First-principles data

La-Zn compound LaZn3 [R-3m] / DFT (r2SCAN) / reflectivity (450 nm): 65 % / reflectivity (550 nm): 64 % / reflectivity (633 nm): 65 % / reflectivity (650 nm): 65 %
europium iodide EuI3 [Cmcm] / r²SCAN+rVV10 / magnetization M: 1.5 μB per atom
La-Zr-Zn compound LaZr2Zn [P4mm] / DFT (r2SCAN) / La 5d electron count per atom (filled states): 2.7 / La 5d-band center vs. E_F (occupied states): -1.40 eV / La 4f electron count per atom (filled states): 0.2 / La 4f-band center vs. E_F (occupied states): -0.84 eV / Zr 4d electron count per atom (filled states): 3.1 / Zr 4d-band center vs. E_F (occupied states): -1.46 eV
Au3 S3 Sb1 [R3c] / DFT (r2SCAN) / ab-plane hole mass: 0.84 m0 / m*_h,∥c: 0.75 m0
strontium gold antimonide SrAu2Sb2 [P2_1/m] / r²SCAN+rVV10 / unscreened free-electron (Drude) plasma energy: 3.91 eV / minimum principal-axis bare plasma energy ħω_p,min: 2.30 eV / lowest-energy plasmon: 11.79 eV / solar absorptance α_s (opaque): 48 % / daylight transmission at 10 nm thickness: 27 % / width of the photon-energy range with hyperbolic dispersion: 0.00 eV
rubidium neptunium sulfide RbNpS2 [R-3m] / r²SCAN+rVV10 / principal component of the electric field gradient at the rubidium site: -5.66 ×10²¹ V/m² / EFG asymmetry parameter η at the Rb site: 0.03 / magnitude of C_Q(Rb): 18.3 MHz / max. NQR freq. (Rb): 9.14 MHz / principal component of the electric field gradient at the sulfur site: -0.186 ×10²¹ V/m² / EFG asymmetry parameter η at the S site: 0.05
As1 In1 Te1 Zn1 [R3m], magnesium substituting for indium, in the growth that favours it most / r²SCAN+rVV10 with HSE06 band edges / midgap formation energy: 0.52 eV
silver indium gallium telluride Ag2InGaTe4 [I-42m], (1 0 2) surface, Ag2InGaTe4-terminated, with Ag2InGaTe4 beneath / r²SCAN+rVV10 / tensile surface stress τ averaged over in-plane directions: 0.5 N/m
potassium silver oxide K3AgO [Pm-3m] / DFT (r2SCAN) / formation energy: -0.6 eV per atom
HfSiO4 [I41/a], on the lattice of TiSiO4 / DFT (r2SCAN) / frequency of the lowest Γ-point optical mode (negative values denote imaginary frequencies): 166.9 cm-1 / mean electronic dielectric constant ε_∞: 3.993 / orientationally averaged refractive index in the long-wavelength limit: 1.998 / double refraction (n_e − n_o): 0.005 [experiment: unstrained HfSiO4 (phase not stated): electronic permittivity = 3.8]
PdPt3Sb2 [C2/m] / DFT (r2SCAN) / average Pd Bader charge: -0.09 e / average Pt Bader charge: -0.52 e / average Sb Bader charge: 0.83 e
L12 CrPt3 [Pm-3m], +1.5% biaxial strain in the (110) plane / v2-sregTM / DOS within ~0.2 eV of E_F: 1.225 states/eV per atom / Fermi-surface average of v_F: 2.832 10⁵ m/s / spin polarisation in the vicinity of the Fermi level: 51.52 % / largest local spin magnetic moment μ_spin: 2.877 μB [experiment: unstrained CrPt3 (Pm-3m): ordered moment = 2.88 μB (for Cr, polarized neutron diffraction)]